Simulation summary

formula, space group, functional, result, experimental value
HfPt5Si, "P4/mmm, tetragonal", r²SCAN, ρλ figure of merit along the worst transport axis 44.1 ×10⁻¹⁶ Ω m², -
CaFeCoAs2, "I-4m2, tetragonal", r²SCAN, mean atoms-in-molecules (AIM) charge on Ca 1.45 e; mean atoms-in-molecules (AIM) charge on Fe 0.40 e; mean atoms-in-molecules (AIM) charge on Co 0.12 e; mean atoms-in-molecules (AIM) charge on As -0.99 e, -
RbUO3, Pm-3m, r2SCAN+U, E_form -3.16 eV atom⁻¹, "formation enthalpy = -1521 kJ/mol (298.15 K, solution calorimetry)"
CaAs2O6, "C2/c, monoclinic", r²SCAN, energy separation between the two highest valence bands 0.46 eV, -